Simulation summary

According to DFT-r2SCAN, orthorhombic V3FeCo4 in Amm2 has a formation energy of -0.02 eV per atom.
At the SevenNet-l3i5 (machine-learned potential) level, monoclinic ZnCdGaNO2 in P2_1 shows a formation energy of -0.99 eV per atom.
At the HSEsol level, rutile titania shows a formation energy of -3.28 eV per atom. In the lab, it shows a formation enthalpy of -945 kJ/mol, or -3.26 eV/atom (rutile, 298 K).
According to DFT-PBEsol, tetragonal Ba5Hf4Se13 in I4/mmm has a formation energy of -1.65 eV per atom.
At the DFT-r2SCAN level, orthorhombic ZrCu7Al5 in Imm2 shows a formation energy of -0.33 eV per atom.
According to DFT-PBEsol, orthorhombic Ta2NbV2 in Amm2 has a formation energy of 0.04 eV per atom.
At the DFT-r2SCAN level, tetragonal HfRuPtGa in I-4m2 shows a formation energy of -0.83 eV per atom.
At the DFT-r2SCAN level, triclinic Au4GaSb in P-1 shows a formation energy of -0.01 eV per atom.
At the PET-OMat-S (machine-learned potential) level, tetragonal Sr4MnRe3Si4 in I-42m (remark: not the ground state) shows a formation energy of -0.24 eV per atom.
At the DFT-r2SCAN level, CaAcAl3O7 in Cmm2 shows a formation energy of -3.44 eV per atom.
According to DFT-r2SCAN, trigonal Rb3Y(BO3)2 in P-3m1 has a formation energy of -2.65 eV per atom.
According to DFT-r2SCAN, monoclinic Ag2Mg3Cl8 in C2/m has a formation energy of -1.68 eV per atom.
According to r2SCAN+U, rhombohedral NiInO3 in R3c has a formation energy of -1.39 eV per atom.
At the DFT-r2SCAN level, triclinic Ba5In3HfTa3O18 in P1 shows a formation energy of -3.00 eV per atom.
At the PET-OMat-S+D3(BJ) (machine-learned potential) level, a two-dimensional crystal of trigonal Hf3S5Te in P31m (1-layer) shows a formation energy of -1.46 eV per atom.
At the DFT-r2SCAN level, CeAu2ZnGe in I4mm shows a formation energy of -0.59 eV per atom.
At the DFT-r2SCAN level, orthorhombic rhodium monogermanide (RhGe) in Pnma shows a formation energy of -0.56 eV per atom. Experiment gives RhGe (Pnma) a formation enthalpy of -110 kJ/mol (by direct synthesis calorimetry).
According to DFT-r2SCAN, monoclinic Sr2ZnGe3 in Cm (remark: doubtful: it relaxed to a cell whose proportions differ from the given one's by over 8%) has a formation energy of -0.48 eV per atom.
At the DFT-r2SCAN level, cubic MoGa4 in Im-3m shows a formation energy of -0.17 eV per atom.
According to DFT-PBEsol, orthorhombic HfPbGe2O8 in Cmmm has a formation energy of -1.94 eV per atom.
At the DFT-r2SCAN level, triclinic Ag7Te6F31 in P1 shows a formation energy of -1.92 eV per atom.
According to DFT-r2SCAN, tetragonal Ir2VIn in P4/mmm has a formation energy of -0.41 eV per atom.
According to DFT-r2SCAN, orthorhombic Fe2Ta11Se8 in Pnnm has a formation energy of -0.59 eV per atom.
At the DFT-r2SCAN level, triclinic NaTi(HF2)F4 in P-1 shows a formation energy of -3.08 eV per atom.
At the DFT (LDA) level, Na2GeBr4 in Cmmm shows a formation energy of -1.40 eV per atom.
At the DFT-r2SCAN level, orthorhombic Pd5Sn in Cmme shows a formation energy of -0.35 eV per atom.
At the r2SCAN+rVV10 level, Sr2CaO3 in C2/m shows a formation energy of -3.10 eV per atom.
According to r2SCAN+rVV10, cubic ordered Ba0.25Sr0.75O in Pm-3m has a formation energy of -2.95 eV per atom.
At the DFT-r2SCAN level, Zr2FeAl3 in R-3m shows a formation energy of -0.50 eV per atom.
According to r2SCAN+rVV10, Fr2LiSbBr6 in Fm-3m has a formation energy of -1.47 eV per atom.
According to AM05, orthorhombic In2Al3As3Sb2 in Imm2 (remark: doubtful: it includes the strain energy of another functional's geometry) has a formation energy of -0.21 eV per atom.
According to DFT-r2SCAN, cubic Mo3Zn3N in Fd-3m has a formation energy of -0.23 eV per atom.